Simulation summary

- rhombohedral Ag4LaMgZn2 (space group R-3m, no. 166): DFT-r2SCAN bulk resistivity times mean free path along the axis where the product is largest 19.3 ×10⁻¹⁶ Ω m²
- rhombohedral Cl6Cu2KTl (space group R-3, no. 148): DFT-HSE06 computed minimum direct energy gap 1.28 eV, computed band gap including spin-orbit coupling 1.19 eV, computed lowest direct bandgap including spin-orbit interaction 1.22 eV
- cristobalite-type BPO4 (space group I-4), Al on B's site: r²SCAN with HSE06 band edges ZPL energy for hole capture by the -2 charge state 7.70 eV, reorganisation energy λ for hole capture by a centre of charge -2 1.94 eV, mean phonon energy of the q → q + 1 hole-capture transition with q = -2 94 meV, lower limit of the Huang-Rhys parameter for hole capture at q = -2 20.7, luminescence band maximum for radiative capture of a hole by the defect with charge -2 5.76 eV
- orthorhombic AlGaInSb3 (space group Imm2, no. 44), Si_Ga: DFT-HSE06 (0/+) defect level above the top of the valence band 0.95 eV, (0/+) defect level below the bottom of the conduction band 0.00 eV
- Ca4MnO5 (space group I4/m): DFT-r2SCAN heat of formation -2.93 eV per atom
- monoclinic Ga2S3 (space group Cc), P on S's site, site 4a at 0.36 0.41 0.12, in the growth that favours it most: r²SCAN with HSE06 band edges defect formation energy at the valence band maximum (q = +2) 1.26 eV, defect formation energy at the valence band maximum (q = +1) 1.19 eV, defect formation energy at the valence band maximum (q = 0) 1.31 eV, defect formation energy at the valence band maximum (q = -1) 2.17 eV
- (11-20) rhombohedral Cu3Fe2MgO8 surface (space group R-3m, no. 166), half a layer of Cu2O4 termination above CuMgFe2O4: DFT-r2SCAN scalar surface stress ½ Tr f (positive if tensile) 0.9 N/m
- trigonal Cu2Pd3Zn (space group P-3m1, no. 164): DFT-r2SCAN (remark: metallic, and in good metals electrons carry most of the heat) bulk-to-shear modulus ratio 2.87, longitudinal sound velocity v_L 4.86 km/s, S-wave velocity V_S 2.37 km/s, Debye velocity 2.66 km/s, Debye temperature T_D 333 K, minimum lattice thermal conductivity κ_min 0.95 W/(m K)
- Ti2N (space group P-3m1): PET-OMat-S (machine-learned potential) lowest zone-center optical phonon frequency (negative if imaginary) 204.0 cm⁻¹
- SrMn2AsP (space group I4mm): DFT-r2SCAN effective mass of conduction electrons within the a–b plane 1.1 m₀, electron effective mass m_e* along the c direction 0.57 m₀
- tetragonal Ga3GePd4Y2 (space group P-4m2, no. 115): DFT-r2SCAN density of states at the Fermi level 0.47 per eV per atom
- tetragonal B2CoN2NiY2 (space group P-4m2, no. 115): DFT-HSE06 near-Fermi-level density of states (DOS, window half-width ≈ 0.4 eV) 0.247 states/eV per atom
- rhombohedral Ru3Sb2Ti2 (space group R3m, no. 160): DFT-r2SCAN root-mean-square displacement of Ti along one axis at 0 K 0.041 Å, root-mean-square displacement of Ru along one axis at 0 K 0.032 Å, root-mean-square displacement of Sb along one axis at 0 K 0.031 Å
- triclinic H2I5In (space group P1, no. 1): MACE-MPA-0+D3(BJ) (machine-learned potential) lowest zone-center optical phonon frequency (negative if imaginary) 26.23 cm⁻¹
- rhombohedral F6MgW (space group R-3, no. 148): r²SCAN+U elastic constant C15 11.4 GPa
- non-crystalline Si0.65Al0.3Y0.05OxNy (N/(N+O) = 0.55): r²SCAN+rVV10 (remark: a learned potential made the glass; this method failed its lab check; its conductivities tend to be low) thermal conductivity (Allen-Feldman, 600 K) 1.46 W/(m K)
- orthorhombic BaO8SeV2 (space group Pnma, no. 62), at the r²SCAN equilibrium geometry: HSE06 with spin-orbit coupling computed band gap 3.25 eV [experiment: band gap = 2.13 eV (powder, UV-vis diffuse reflectance)]
- Fe3Nb(PO4)6 (space group R3): r²SCAN+U cell volume per atom 13.6 Å^3/atom
- orthorhombic Ag2CaIn4 (space group Pnma, no. 62): DFT-r2SCAN Ag–In nearest-neighbor distance 2.84 Å, Ca–In nearest-neighbor distance 3.31 Å
- NiNb2N4 (space group Pbam): DFT-r2SCAN magnetization M 0.00 μB per atom
- orthorhombic Pd4Sc3Sn4 (space group Immm, no. 71): DFT-r2SCAN average atomic basin volume of scandium from Bader analysis 12.7 Å³, average atomic basin volume of palladium from Bader analysis 21.1 Å³, average atomic basin volume of tin from Bader analysis 24.7 Å³
- orthorhombic TiS3 (titanium trisulfide) (space group Cmcm, no. 63), hole transport: HSE06 + SOC thermoelectric power at 900 K and a carrier density of 1e+18 cm⁻³ 567 μV/K, thermoelectric power at 900 K and a carrier density of 1e+19 cm⁻³ 429 μV/K, thermoelectric power at 900 K and a carrier density of 1e+20 cm⁻³ 241 μV/K, thermoelectric power at 900 K and a carrier density of 1e+21 cm⁻³ 116 μV/K
- trigonal AgAsO6Te (space group P-31c, no. 163), for T = 600 K: DFT-r2SCAN median group velocity of heat-carrying phonons along the direction of highest thermal conductivity 2.1 km/s, median heat-carrier lifetime in the most thermally conductive direction 1.1 ps
- monoclinic CoPt8Rh2 (space group C2/m, no. 12): DFT-r2SCAN D(E_F) with spin-orbit interaction 1.15 per eV per atom, SOC-corrected cohesive energy 5.18 eV per atom
- rhombohedral NiO4PRb (space group R-3, no. 148): r²SCAN+U electron effective mass 25.00 m₀
- Mg2Cd3STe4 (space group R3m): DFT-PBEsol computed band gap 0.89 eV
- orthorhombic SiS (silicon monosulfide) (space group Cmc21, no. 36): GW (G0W0 from r²SCAN) computed band gap 1.17 eV
- Ge substituting for Si at the C49-TiSi2(021)/Si(110) interface, 1.19 × 10¹⁴ atoms per square centimeter: DFT-r2SCAN (remark: the contact is strongly strained; an idealized interface; this method failed its lab check) E(Si site, interior of Si) − E(main interface site) 0.15 eV, relative energy when substituting for Si in the 5th Si atomic layer (main interface site = 0) 0.15 eV, dopant energy on the Si lattice site in the third Si atomic layer from the interface, relative to the primary interface site 0.12 eV, energy change on moving the impurity from the main interface site to a substitutional site in the second atomic layer of Si 0.09 eV, energy on the substitutional site in the first atomic layer of Si relative to the main interface site 0.00 eV, E_bulk − E_interface for a substitutional dopant on the Si site of C49-TiSi2, with E_interface taken at the main interface site 0.38 eV
- monoclinic CdPSbSn (space group Cc, no. 9), for T = 600 K: r²SCAN+rVV10 cubic anharmonic force as a percentage of the harmonic force at classical thermal displacements 26, percentage of the inverse lifetime of heat-carrying phonons due to four-phonon collisions 24, 100 × κ_C/(κ_P + κ_C) 3
- YAlB4 (space group Pbam): DFT-r2SCAN cell volume per atom 10.2 Å^3/atom
- orthorhombic La3NiSn7 (space group Amm2, no. 38): DFT-r2SCAN density of states at the Fermi level 0.41 per eV per atom
- huebnerite manganese tungstate: r²SCAN+U linear thermal expansion coefficient α_a at 300 K 9.2 ×10⁻⁶ K⁻¹, linear thermal expansion coefficient α_b at 300 K 8.1 ×10⁻⁶ K⁻¹, axial thermal expansivity α_c at 300 K 6.1 ×10⁻⁶ K⁻¹ [experiment: linear thermal expansion coefficient = 7.7 10⁻⁶/K]